{"compound": "cubic aluminum phosphide", "experiment": "zone-centre TO phonon = 54.6 meV (300 K)", "method": "PBEsol", "remark": "without LO-TO splitting", "top optical phonon [cm⁻¹]": 436}
{"compound": "NiCuAl2", "space_group": "P4/mmm", "method": "r2SCAN", "remark": "without LO-TO splitting", "top optical phonon [cm⁻¹]": 362}
{"compound": "zinc-blende AlAs", "space_group": "F-43m", "system": "+1.5% uniaxial strain along [001]", "experiment": "unstrained AlAs (zinc blende, F-43m): highest zone-centre phonon = 363 cm⁻¹ (Raman)", "method": "GFN1-xTB (tight binding)", "remark": "without LO-TO splitting", "top optical phonon [cm⁻¹]": 336}
{"compound": "hexagonal close-packed magnesium", "system": "+3% isotropic strain within the (10-10) plane", "experiment": "unstrained Mg (hcp, P63/mmc): highest zone-centre phonon = 7.23 THz (290 K, Γ3+ mode, from force-constant fit to measured phonon data)", "method": "EAM (force field)", "remark": "without LO-TO splitting", "top optical phonon [cm⁻¹]": 220}
{"compound": "Sr2NCl", "space_group": "R-3m", "method": "r2SCAN", "remark": "without LO-TO splitting", "top optical phonon [cm⁻¹]": 393}
{"compound": "hexagonal sodium phosphide", "space_group": "P6_3/mmc, hexagonal", "system": "(0001) biaxial strain, ε∥ = +2%, ε⊥ = 0", "method": "PBEsol", "remark": "without LO-TO splitting", "top optical phonon [cm⁻¹]": 224}
{"compound": "BiAl(BO3)2", "space_group": "R-3c", "method": "r2SCAN", "remark": "without LO-TO splitting", "top optical phonon [cm⁻¹]": 1263}
{"compound": "rock-salt lead selenide", "space_group": "Fm-3m, cubic", "experiment": "zone-centre TO phonon = 44 cm⁻¹ (300 K)", "method": "PBEsol", "remark": "without LO-TO splitting", "top optical phonon [cm⁻¹]": 51}
{"compound": "ScAlP2", "space_group": "P-4m2, tetragonal", "method": "PBEsol", "remark": "without LO-TO splitting", "top optical phonon [cm⁻¹]": 385}
{"compound": "B1 sodium chloride", "experiment": "NaCl (Fm-3m): highest zone-centre phonon = 164 cm⁻¹ (film, far-infrared transmission)", "method": "PBEsol", "remark": "without LO-TO splitting", "top optical phonon [cm⁻¹]": 169}
{"compound": "AuGa", "space_group": "P2_13, cubic", "method": "PBEsol", "remark": "without LO-TO splitting", "top optical phonon [cm⁻¹]": 165}
{"compound": "silver iodide (AgI)", "space_group": "Fm-3m, cubic", "experiment": "AgI (P63mc): highest zone-centre phonon = 112 cm⁻¹ (nanostructure, Raman scattering)", "method": "PBE", "remark": "without LO-TO splitting", "top optical phonon [cm⁻¹]": 49}
{"compound": "cubic BAs", "space_group": "F-43m", "system": "+1.2% biaxial strain in the (111) plane", "experiment": "unstrained BAs (zinc blende, F-43m): highest zone-centre phonon = 698 cm⁻¹ (single crystal, 294 K, Raman spectroscopy)", "method": "PBEsol", "remark": "without LO-TO splitting", "top optical phonon [cm⁻¹]": 690}
{"compound": "TaNb2P3", "space_group": "Immm, orthorhombic", "method": "PET-MAD-S 1.6 (machine-learned potential)", "remark": "without LO-TO splitting", "top optical phonon [cm⁻¹]": 404}
{"compound": "TaRhAl2", "space_group": "P4/mmm, tetragonal", "method": "PBEsol", "remark": "without LO-TO splitting", "top optical phonon [cm⁻¹]": 362}
{"compound": "LaAcO3", "space_group": "P3m1", "method": "r2SCAN", "remark": "without LO-TO splitting", "top optical phonon [cm⁻¹]": 444}